Calculated properties

When Ba₂GeSe in Cmcm, orthorhombic is calculated with r2SCAN+rVV10, the rigidity modulus is 19.8 GPa, the modulus of elasticity is 49.9 GPa, the Poisson's ratio is 0.26, the crystallographic density Dx is 5.07 g/cm3, the hydrostatic bulk modulus is 34.3 GPa and the A^U is 1.0. We ran DFT-HSE06 on Mg₂CaP₂ in P3̄m1, trigonal and found that its calculated direct gap Eg^dir is 3.19 eV, its crystallographic density Dx is 2.32 g/cm3 and its ΔE vs. competing phases is -108 meV/atom. We ran DFT-r2SCAN on GaAgSr(101̄0) in P6̄m2, hexagonal (terminated by Ag over Ga and, on the other side, terminated by Sr over Ga) and found that its average surface formation energy is 0.91 J m-2 and its isotropic part of the mean tensile surface stress is 0.4 N/m. We ran DFT-r2SCAN on UCu₂Ra₂S₅ in C2/m, monoclinic and found that its magnitude of the spin contribution to the uranium magnetic moment in the presence of SOC is 1.81 Bohr magnetons. When Pt₃Fe₂Mn₅ in P4/mmm, tetragonal is calculated with PET-OMat-S (machine-learned potential) (remark: doubtful: it relaxed to a cell whose proportions differ from the given one's by over 8%; without LO-TO splitting), the highest optical phonon frequency at Γ is 267 1/cm. We ran r2SCAN+U on SrCoSbO5 in C2/c and found that its m*h,a is 1.2 mₑ, its mh* along b is 5.3 mₑ and its mh* (⊥ ab plane) is 8.8 mₑ. When SnMn₂ZnO₆ in R3, rhombohedral (ferromagnetic (0001) planes stacked antiferromagnetically) is calculated with r2SCAN+rVV10 (remark: doubtful: it includes the strain energy of another functional's geometry), the ΔE vs. FM start is 22.35 meV per Mn atom. When Br on C's site in C in Fd-3m is calculated with DD-RSH-CAM, the trap level Et − Ev (0/-) is 4.38 eV and the trap depth Ec − Et (0/-) is 1.19 eV. We ran DFT-HSE06 on Sn₄NiIr in R3̄m, rhombohedral and found that its calculated E_gap is 0.00 eV. We ran r2SCAN+rVV10 with HSE06 band edges on InSe (0001) [P6̄m2] on a KNdTe₂ (0001) substrate (remark: 4f levels left out) and found that its hole barrier from the film into the substrate is -1.61 eV and its electron barrier from the substrate into the film is -2.09 eV. When Sr2ScGaSe5 in Cmc21 is calculated with r2SCAN+rVV10, the highest phonon frequency ω_max is 303 1/cm, the highest zone-center longitudinal optical phonon frequency is 301 1/cm, the mean vibrational frequency is 142 1/cm, the Debye temperature from the mean phonon frequency is 272 K, the largest phonon band gap is 0 1/cm and the ZPE is 26.3 meV/atom. We ran r2SCAN+rVV10 on AuNb2Se4 in P3m1 and found that its density of states at the Fermi level with spin-orbit coupling is 0.48 per eV per atom. When Hf₅BN₄ in I4/m, tetragonal (under an applied pressure of 6 GPa) is calculated with BLYP, the mean density of states in a window of roughly ±0.2 eV centred on EF is 0.263 states/eV per atom. When melilite-type Be₂LiNa₂F₇ is calculated with DFT-r2SCAN (remark: has imaginary modes), the most negative vibrational frequency of the lattice is -33 1/cm, the highest phonon frequency ω_max is 1027 1/cm and the highest zone-center longitudinal optical phonon frequency is 1026 1/cm. When TcNa₂I₆ in R3̄, rhombohedral is calculated with r2SCAN+rVV10, the electron effective mass m* is 2.90 mₑ. We ran DFT-r2SCAN on PtRh₃Y₂ in R3̄m, rhombohedral and found that its electron occupation of the 4d subshell per yttrium atom is 2.0, its occupied Y 4d band centre relative to EF is -2.80 eV, its electron occupation of the 4d subshell per rhodium atom is 8.3, its occupied Rh 4d band centre relative to EF is -2.62 eV, its electron occupation of the 5d subshell per platinum atom is 8.9 and its occupied Pt 5d band centre relative to EF is -3.92 eV. We ran r2SCAN+rVV10 on SrAg₂Rb₂Cl₆ in C2/m, monoclinic and found that its effective mass of electrons at an angle of 10° to the normal of the (100) plane is 0.43 mₑ, its effective electron mass in the b direction is 0.49 mₑ and its electron effective mass me* at 10° from c is 0.58 mₑ. We ran DFT-PBEsol on BN in F-43m and found that its relative permittivity εr (electronic contribution, averaged over directions) is 4.632, its mean long-wavelength refractive index is 2.152 and its signed birefringence (nε − nω) is 0.000. In the lab, it shows an electronic permittivity of 4.5 (cubic, 300 K) and a refractive index of 2.12 (cubic). In the lab, BN (hexagonal layered (hBN), P63/mmc) shows a size of the birefringence of 0.9 (single crystal, at 250 nm, optically negative, imaging spectroscopic ellipsometry). We ran r2SCAN+rVV10 on a film of AlSb (111)B on BaAl₂O₄ (0001) and found that its interfacial work of separation is 1.70 J m-2, its shortest interatomic distance across the interface is 1.84 Å and its interface dipole potential step ΔV is 1.30 eV. When Tl2IrF6 in I4/mmm is calculated with DFT-r2SCAN, the mean atomic volume is 17.5 A^3/atom. When Cs₂Cu₂P₆O₁₈·8H₂O in P1̄, triclinic is calculated with DFT-r2SCAN, the K/μ is 1.78, the longitudinal acoustic velocity is 3.86 km s⁻¹, the transverse sound velocity is 2.19 km s⁻¹, the Debye velocity is 2.44 km s⁻¹, the Debye characteristic temperature is 322 K and the amorphous limit of the lattice thermal conductivity is 0.90 W m-1 K-1. When C12H13NO8 in P-1 is calculated with r2SCAN+rVV10, the mean atomic volume is 9.1 A^3/atom. When Ga₂MoTi₃C₂ in P3m1, trigonal is calculated with DFT-r2SCAN, the imaginary part of the interband dielectric function at 0.5 eV is 58, the imaginary part of the interband dielectric function at 0.75 eV is 31, the imaginary part of the interband dielectric function at 1 eV is 32, the imaginary part of the interband dielectric function at 1.25 eV is 28, the imaginary part of the interband dielectric function at 1.5 eV is 25 and the imaginary part of the interband dielectric function at 2 eV is 19. When LuBr₂Cl in P1, triclinic is calculated with rVV10, the calculated direct band gap is 4.140 eV.